Calculated properties

Crystal & Space group & System & Method & Remark & Result & measured \\
\hline
In₃ZnMg₂ & #8 & - & r²SCAN & - & energy above the ground-state hull 84 meV atom⁻¹; cohesive energy per atom 2.05 eV atom⁻¹; N(EF) 0.34 per eV per atom; unrenormalized Sommerfeld coefficient γ0 4.86 mJ/(mol K²); density 5.69 g/cc & - \\
Ni₅Co₃Ti & #44 & - & PBEsol+DMFT & - & linear specific heat coefficient γ 111.15 mJ/(mol K²) & - \\
ordered RuGa₀.₅Al₀.₅ & #123 & - & PBEsol+DMFT & - & linear specific heat coefficient γ 4.830 mJ/(mol K²) & - \\
Ti2CoNiIr2Ga2 & P-4m2 & - & r²SCAN & - & energy above the ground-state hull 0.0 meV atom⁻¹; cohesive energy per atom 5.54 eV atom⁻¹; N(EF) 0.47 per eV per atom; unrenormalized Sommerfeld coefficient γ0 8.80 mJ/(mol K²); density 11.3 g/cc & - \\
Ca₃SiO₅ & #186 & - & r2SCAN, harmonic & - & first phonon band gap edge ratio from r2SCAN (upper/lower, 1 when there is no gap) 1.41; r2SCAN ZPE 71.5 meV atom⁻¹; lattice vibrational entropy (r2SCAN, T = 298 K) 165.6 J/(mol K) & Ca3SiO5 (trigonal, R-3m): standard entropy = 168.6 J/(mol K) (298 K) \\
Al5C3N & P63mc & - & r²SCAN & - & average atomic volume at 300 K 11.41 Å³/atom; theoretical density at a temperature of 300 K 2.99 g/cc; static bulk modulus 176 GPa; volumetric elastic modulus at 0 K 171 GPa; volumetric elastic modulus at 300 K 170 GPa; constant-pressure heat capacity at 300 K 148.5 J/(mol K) & volume = 11.22 Å³/atom (diffraction), density = 3.039 g/cm³ (X-ray density, X-ray diffraction) \\
In4AsSe3 & I4/mmm & - & r2SCAN+rVV10 & - & energy above the ground-state hull 80 meV atom⁻¹; cohesive energy per atom 3.22 eV atom⁻¹; N(EF) 0.33 per eV per atom; unrenormalized Sommerfeld coefficient γ0 6.24 mJ/(mol K²); density 6.66 g/cc & - \\
ZrPdAs & Pmmn & - & r²SCAN & - & energy above the ground-state hull 37 meV atom⁻¹; cohesive energy per atom 5.21 eV atom⁻¹; N(EF) 0.37 per eV per atom; unrenormalized Sommerfeld coefficient γ0 2.64 mJ/(mol K²); density 8.75 g/cc & - \\
GaZn₂Au₂ & #59 & - & r²SCAN & - & energy above the ground-state hull 40 meV atom⁻¹; cohesive energy per atom 2.70 eV atom⁻¹; N(EF) 0.29 per eV per atom; unrenormalized Sommerfeld coefficient γ0 3.45 mJ/(mol K²); density 11.26 g/cc; formation energy E_f calculated with spin–orbit coupling (SOC) -0.193 eV atom⁻¹ & - \\
FeCoSr₂O₆ & #65 & - & r2SCAN+U & - & energy above the ground-state hull 39 meV atom⁻¹; N(EF) 0.15 per eV per atom; unrenormalized Sommerfeld coefficient γ0 3.6 mJ/(mol K²); density 5.63 g/cc & - \\
amorphous Hf₀.₅₂Sc₀.₄₈O₁.₀₉₁N₀.₄₄₆ & - & - & r2SCAN+rVV10 & a learned potential made the glass & vibrational entropy S_vib at 300 K 2.33 k_B per atom; zero-point energy 68.1 meV atom⁻¹ & - \\
CoHf₃Te & #11 & - & r²SCAN & - & energy above the ground-state hull 110 meV atom⁻¹; cohesive energy per atom 5.62 eV atom⁻¹; N(EF) 0.77 per eV per atom; unrenormalized Sommerfeld coefficient γ0 9.05 mJ/(mol K²); density 11.87 g/cc; formation energy E_f calculated with spin–orbit coupling (SOC) -0.403 eV atom⁻¹ & - \\
RuAcAsH & #129 & - & r²SCAN & - & energy above the ground-state hull 36 meV atom⁻¹; cohesive energy per atom 4.63 eV atom⁻¹; N(EF) 0.44 per eV per atom; unrenormalized Sommerfeld coefficient γ0 4.16 mJ/(mol K²); density 9.03 g/cc; formation energy E_f calculated with spin–orbit coupling (SOC) -0.873 eV atom⁻¹ & - \\
4H-PbI₂ & #186 & - & r2SCAN+rVV10 & - & CV at 50 K 55.2 J/(mol K); CV at 100 K 68.7 J/(mol K); CV at 200 K 73.2 J/(mol K); CV at 298 K 74.1 J/(mol K); CV at 600 K 74.7 J/(mol K); CV at 1000 K 74.7 J/(mol K) & PbI2 (P-3m1): heat capacity = 77.4 J/(mol K) (298 K) \\
Mg₂CaSb₂ & #164 & P = 4 GPa & PET-OMAD-S (machine-learned potential) & - & entropy at 298.15 K 168.20 J/(mol K) & - \\
Ga₂PdY₃ & #123 & - & PBEsol+DMFT & - & linear specific heat coefficient γ 6.360 mJ/(mol K²) & - \\
Ni₄CuSe₈ & #216 & - & r2SCAN, harmonic & - & lattice vibrational entropy (r2SCAN, T = 298 K) 422 J/(mol K); highest Γ-point phonon frequency without LO-TO splitting (r2SCAN) 278 1/cm; most negative vibrational frequency with the r2SCAN meta-GGA (0 if all frequencies are real) 0 1/cm; minimum optical phonon frequency at q = 0 (r2SCAN, imaginary given as negative) 97 1/cm; average phonon frequency (r2SCAN) 175 1/cm; r2SCAN ZPE 32.6 meV atom⁻¹ & - \\
IrPdSr₂O₆ & #12 & - & r²SCAN & - & vibrational entropy S_vib at T = 50 K 19 J/(mol K); vibrational entropy S_vib at T = 100 K 64 J/(mol K); vibrational entropy S_vib at T = 200 K 154 J/(mol K); vibrational entropy S_vib at T = 298 K 226 J/(mol K); vibrational entropy S_vib at T = 600 K 380 J/(mol K); vibrational entropy S_vib at T = 1000 K 502 J/(mol K) & - \\
amorphous Al₀.₆Y₀.₂₆Si₀.₁₄O₀.₉₂N₀.₄₃₃ & - & - & r2SCAN+rVV10 & a learned potential made the glass & vibrational entropy S_vib at 300 K 1.80 k_B per atom; zero-point energy 86.1 meV atom⁻¹ & - \\
GaPt₆Fe & #123 & - & r²SCAN & - & energy above the ground-state hull 9 meV atom⁻¹; cohesive energy per atom 5.58 eV atom⁻¹; N(EF) 0.69 per eV per atom; unrenormalized Sommerfeld coefficient γ0 12.96 mJ/(mol K²); density 18.18 g/cc; formation energy E_f calculated with spin–orbit coupling (SOC) -0.354 eV atom⁻¹ & - \\
Bi₂LaBa₃O₉ & #164 & - & r²SCAN & - & energy above the ground-state hull 49 meV atom⁻¹; cohesive energy per atom 5.03 eV atom⁻¹; N(EF) 0.13 per eV per atom; unrenormalized Sommerfeld coefficient γ0 4.8 mJ/(mol K²); density 7.18 g/cc; formation energy E_f calculated with spin–orbit coupling (SOC) -2.288 eV atom⁻¹ & - \\
Ga₃Ir₂Hf₃ & #189 & - & r²SCAN & - & energy above the ground-state hull 108 meV atom⁻¹; cohesive energy per atom 5.97 eV atom⁻¹; N(EF) 0.34 per eV per atom; unrenormalized Sommerfeld coefficient γ0 6.48 mJ/(mol K²); density 13.12 g/cc; formation energy E_f calculated with spin–orbit coupling (SOC) -0.736 eV atom⁻¹ & - \\
Fe₂Zr₂Ta₃ & #12 & (001) biaxial strain, ε = -2.4% & PBEsol+DMFT & - & linear specific heat coefficient γ 14.490 mJ/(mol K²) & - \\
FeY₆Sb₂ & #189 & - & PBEsol+DMFT & - & linear specific heat coefficient γ 27.990 mJ/(mol K²) & - \\